We ran r2SCAN+U and HSE06 on monoclinic nickel pyrovanadate (Ni₂V₂O₇) in C2/m and found that its highest infrared-active longitudinal optical mode frequency is 1045 cm⁻¹.

When a pair of Co_Ga and Ga_Co antisite defects in tetragonal CoGa₃ in P4₂/mnm (charge: 0) is calculated with r2SCAN, the close anti-site pair energy is 2.31 eV.

When orthorhombic PdPt in Cmmm is calculated with r2SCAN (remark: doubtful: the cells may differ in a second way, such as a distortion that only some of them made, so their differences needn't come from the stated change), the ⟨dNN⟩ is 2.719 Å, the a is 4.711 Å, the b-axis length is 8.276 Å, the unit-cell parameter c is 4.705 Å and the mean bond length between the Pd site and its 12 nearest neighbours is 2.835 Å.

We ran r2SCAN on orthorhombic Sc₅CoIn₂ in Pbam and found that its largest magnetic moment from the spin density integrated over an atomic sphere is 1.59 μB, its mean spin splitting ⟨ΔEs⟩ of the filled bands (topmost 1 eV) is 0.038 eV, its average spin splitting in the lowest 1 eV of unoccupied states is 0.026 eV, its maximal spin polarization P of the charge current is 12 % and its ΔE (lowest non-altermagnetic order minus lowest altermagnetic order) is -0.7 meV per magnetic atom.

When orthorhombic Cu₄GaSn in Cmcm is calculated with r2SCAN, the K0 is 122 GPa.

When LaYPd2 in Pm is calculated with HSE06, the calculated band-gap energy is 0.00 eV.

We ran PBEsol on orthorhombic LaCe₂In₂ in Imm2 (under uniaxial strain of -0.8% in the [100] direction) and found that its first-shell La bond distance (max.) is 3.851 Å and its average strain perpendicular to the loading direction is 0.347 %.

We ran r2SCAN on tetragonal Ca₂NiZn₄Ga₃ in P4̄m2 and found that its imaginary part of the dielectric constant due to interband transitions at 3 eV is 9.6 and its imaginary part of the dielectric constant due to interband transitions at 5 eV is 6.7.

When Au6In in R-3 is calculated with r2SCAN, the occupation n_5d per Au atom is 9.7, the EF-referenced center of mass of the occupied Au 5d partial DOS is -4.42 eV, the occupation n_5s per In atom is 1.2, the EF-referenced center of mass of the occupied In 5s partial DOS is -6.20 eV, the occupation n_5p per In atom is 2.4 and the EF-referenced center of mass of the occupied In 5p partial DOS is -4.36 eV.

We ran HISS on rhombohedral cesium iodate (CsIO₃) in R3m (at the r2SCAN geometry) and found that its calculated band-gap energy is 4.86 eV. Experimentally, CsIO3 (R3m) has a band gap of 4.2 eV (powder).

We ran HSE06 on Ge on Zr's site next to La on Zr's site in monoclinic ZrO2 in P21/c (remark: the host may rearrange around La_Zr(+1)) and found that its binding energy for (Ge_Zr-La_Zr)•• formed from Ge_Zr• + La_Zr• (positive if bound) is 0.61 eV.

We ran r2SCAN on Fe2NiCuN in P4/mmm and found that its unscreened Drude plasma energy is 3.49 eV, its energy of the lowest plasmon mode is 12.11 eV, its solar absorptance of an opaque sample is 50 %, its T_vis of a 10 nm film is 30 % and its average interband ε₂ between 800 and 2500 nm is 26.

We ran r2SCAN on tetragonal Mn₃Ga in I4/mmm and found that its μ0M is 0.69 T and its absolute value of the spin polarization at EF is 2 %. Measurements on it find a saturation magnetisation of 0.23 T (D0_22, 298 K).

When orthorhombic CaAg₇Ga₅ in Imm2 is calculated with r2SCAN, the Drude plasma energy ħΩ_p is 4.77 eV, the rms band velocity at the Fermi level is 7.07 ×10⁵ m/s, the electrical resistivity times electron MFP is 16.9 ×10⁻¹⁶ Ω m², the minimum plasma energy ħω_p is 3.58 eV, the ħω_p (max) is 5.30 eV and the best-axis ρλ is 13.6 ×10⁻¹⁶ Ω m².

We ran r2SCAN+U+rVV10 on Mo2O5 in Pmmn (remark: without LO-TO splitting) and found that its ω_max(Γ) is 891 cm⁻¹.

We ran r2SCAN on triclinic Ba₈Sr₇Ca₈GdTaMo₇O₄₈ in P1 and found that its K0 is 121 GPa.

We ran r2SCAN on rhombohedral La₂Fe₃Co in R3̄m and found that its optical reflectivity R at 450 nm is 53 %, its optical reflectivity R at 550 nm is 57 %, its optical reflectivity R at 633 nm is 59 % and its optical reflectivity R at 650 nm is 59 %.

We ran r2SCAN on Cu₆₄Ti₁₃P₂₃ metallic glass (remark: a learned potential made the glass; the alloy has partly unmixed) and found that its harmonic cV at 500 K is 0.448 J g⁻¹ K⁻¹ and its harmonic cV at 600 K is 0.452 J g⁻¹ K⁻¹.

We ran r2SCAN on M-fergusonite samarium niobate and found that its highest infrared-active longitudinal optical mode frequency is 839 cm⁻¹.

When trigonal beryllium chromate (BeCrO₄) in P3₁21 is calculated with r2SCAN+rVV10, the net magnetic moment μ is 0.00 μB/atom.

We ran r2SCAN on rhombohedral PdVSe₄ in R3̄m and found that its D_calc is 5.74 g/cm^3, its energy above the convex hull of competing phases is 48 meV/atom, its cohesion energy is 3.69 eV atom⁻¹ and its D(EF) is 0.25 per eV per atom.

When tetragonal AgZn₂InTe₄ in I4̄2m is calculated with r2SCAN+rVV10, the hull distance is 10 meV/atom, the cohesion energy is 2.82 eV atom⁻¹, the D_calc is 5.85 g/cm^3 and the E_form (SOC) is -0.412 eV atom⁻¹.

We ran HSE06 on rhombohedral Tl₂MnCr₃F₁₂ in R3̄m and found that its calculated band-gap energy is 0.00 eV.

We ran r2SCAN on orthorhombic PdSbS in Pca2₁ and found that its calculated band-gap energy is 0.00 eV.

When rhombohedral potassium cyanide (KCN) in R3m (pressure: 20 GPa) is calculated with RS-DDH, the calculated lowest direct bandgap is 8.289 eV.

We ran HSE06 on orthorhombic Rb₃PaO₄ in Cmmm and found that its calculated band-gap energy is 3.86 eV.

When monoclinic strontium fluoroberyllate (SrBeF₄) in P2₁/c is calculated with r2SCAN, the average QTAIM charge of Sr is 1.76 e, the average QTAIM charge of Be is 1.78 e and the average QTAIM charge of F is -0.88 e.

We ran r2SCAN on orthorhombic IrBe₂ in Cmcm and found that its electronic density of states at the Fermi level N(EF) is 0.18 per eV per atom.

When triclinic Cu₂TlAlOSe₃ in P1 is calculated with r2SCAN, the D_calc is 6.224 g/cm^3, the ⟨dNN⟩ is 2.162 Å, the a is 5.465 Å, the b-axis length is 5.467 Å, the unit-cell parameter c is 6.649 Å and the mean distance between the Tl site and its first-shell neighbors is 2.372 Å.

We ran r2SCAN on triclinic CrTiO₄(SO₄) in P1 and found that its hole effective mass along a direction 21° from [011] is 36 m₀.

We ran r2SCAN+U on Na5FeO4 in Pbca and found that its electron effective mass along the b axis is 0.50 m₀, its me*[100] is 0.51 m₀ and its me* along c is 0.51 m₀.

We ran r2SCAN+U on monoclinic CaV₂O₄ in P2₁/c and found that its electron effective mass along the b axis is 4.2 m₀ and its me*[100] is 17 m₀.